Calculated properties

vdW-DF-cx run on hexagonal gallium monosulfide finished: elastic constant C33 = 32.0 GPa, elastic constant C44 = 10.1 GPa, elastic constant C66 = 41.8 GPa [measured: C33 36 GPa, C44 8.1 GPa (β, single crystal, Brillouin scattering), C66 44.3 GPa (Brillouin scattering by Polian et al.)]
GGA-PBEsol run on NbRu3 in P63/mmc finished: elastic constant C33 = 497.9 GPa, elastic constant C44 = 122.6 GPa, Poisson's ratio (Hill average) = 0.349, longitudinal speed of sound in a polycrystal = 6.080 km/s, transverse speed of sound in a polycrystal = 2.929 km/s, elastic Debye temperature = 403.9 K
HSE run on Co2Ga3 in P-3m1 finished: elastic constant C33 = 334.2 GPa, elastic constant C44 = 56.72 GPa, Poisson's ratio (Hill average) = 0.306, longitudinal speed of sound in a polycrystal = 5.564 km/s, transverse speed of sound in a polycrystal = 2.940 km/s, elastic Debye temperature = 413.0 K